DFT results

We ran DFT-r2SCAN on Sr3MgGe2O8 (space group C2/c, #15) (300 K) and found that its lattice thermal conductivity is 1.6 W/m-K, its κL (isotopically pure) is 1.6 W/m-K, its lattice thermal conductivity κL for 100 nm grains is 1.4 W/m-K, its phonon thermal diffusivity Dph is 0.65 mm²/s, its ρc_v is 2.41 MJ/(m³ K) and its anharmonic phonon linewidth as a percentage of phonon frequency (weighted by heat capacity) is 5.5.
When PuBr2Cl2 (space group Cmmm) is calculated with r2SCAN+rVV10, the net magnetic moment μ is 0.8 Bohr magnetons per atom.
When an ultrathin sheet of BiSbS3 is calculated with DFT (LDA), the EA is 5.5 eV.
When TiRh5Ga2 (space group I4/mmm) is calculated with DFT-r2SCAN, the shear modulus is 107 GPa, the E is 279 GPa, the Poisson coefficient is 0.30, the D_calc is 10.6 g/cm3, the incompressibility K is 230 GPa and the A^U is 0.69.
When LaNiRhGa2 (space group P4/nmm) is calculated with DFT-r2SCAN, the ε2^inter(0.5 eV) is 72, the ε2^inter(0.75 eV) is 54, the ε2^inter(1 eV) is 42, the ε2^inter(1.25 eV) is 30, the ε2^inter(1.5 eV) is 24 and the ε2^inter(2 eV) is 21.
We ran r2SCAN+rVV10 on C12H22N4O10 (space group P-1, #2) and found that its C 2p orbital occupancy per atom is 2.5, its occupied C 2p band center relative to the valence band maximum is -5.19 eV, its H 1s orbital occupancy per atom is 0.5, its occupied H 1s band center relative to the valence band maximum is -6.75 eV, its O 2p orbital occupancy per atom is 4.8 and its occupied O 2p band center relative to the valence band maximum is -3.29 eV.
We ran DFT-r2SCAN on the strontium rhodium oxide Sr3Rh2O9 (space group R-3c, #167) and found that its spacing between the uppermost valence band and the next one of like spin is 0.00 eV.
When Fe2OF3 (space group Amm2, #38) is calculated with r2SCAN+U, the saturation magnetic polarisation Js is 0.17 T.
When Ba2AuBi intermetallic (space group Fm-3m, #225) is calculated with r2SCAN+rVV10, the Pugh's ratio B/G is 2.02, the longitudinal sound velocity vL is 2.70 km s⁻¹, the shear wave velocity is 1.48 km s⁻¹, the Debye-averaged speed of sound is 1.65 km s⁻¹, the Debye temperature (ΘD) is 149 K and the minimal lattice thermal conductivity (k_min) is 0.29 W/m-K.
When Au2ZrGa intermetallic (space group I4/mmm, #139) is calculated with DFT-r2SCAN, the reflectivity for light of wavelength 450 nm is 55 %, the reflectivity for light of wavelength 550 nm is 59 %, the reflectivity for light of wavelength 633 nm is 60 % and the reflectivity for light of wavelength 650 nm is 60 %.
When BiSbO4 (C2/c) is measured, the volume is 12.86 Å³/atom (293 K, diffraction). When BiSbO4 (space group P1, #1) is calculated with DFT-PBEsol, the atomic volume is 13 A^3/atom.
We ran DFT-r2SCAN on the lutetium copper antimonide LuCuSb2 (space group P4/nmm, #129) and found that its Re(ε) at 633 nm is 5.8 and its Im(ε) at 633 nm is 16.
We ran DFT-HSE06 on the molybdenum arsenide MoAs2 (space group C2/m, #12) (external pressure of 10 GPa) and found that its average DOS within approximately ±0.2 eV of the Fermi level is 0.171 states/eV per atom.
We ran DFT-HSE06 on Ca5P3F (space group P6_3/mcm, #193) and found that its calculated min. direct gap is 1.33 eV and its calculated band gap with SOC is 1.33 eV.
We ran DFT-r2SCAN on the copper gallium germanide Cu5GaGe (space group Cmcm, #63) and found that its unscreened free-carrier plasma energy ħω_p is 6.13 eV, its lowest bare plasma energy over all polarisations is 5.49 eV, its lowest-energy plasmon is 15.06 eV, its −Re(ε)/Im(ε) at a wavelength of 633 nm is 0.67, its solar absorptivity of the opaque material is 30 % and its visible light transmission (VLT) through a 10 nm film is 31 %.
When manganochromite (MnCr2O4) (300 K) is calculated with r2SCAN+U, the lattice thermal conductivity is 36 W/m-K, the κL (isotopically pure) is 36 W/m-K, the lattice thermal conductivity κL for 100 nm grains is 16 W/m-K, the phonon thermal diffusivity Dph is 13 mm²/s, the ρc_v is 2.82 MJ/(m³ K) and the anharmonic phonon linewidth as a percentage of phonon frequency (weighted by heat capacity) is 0.51.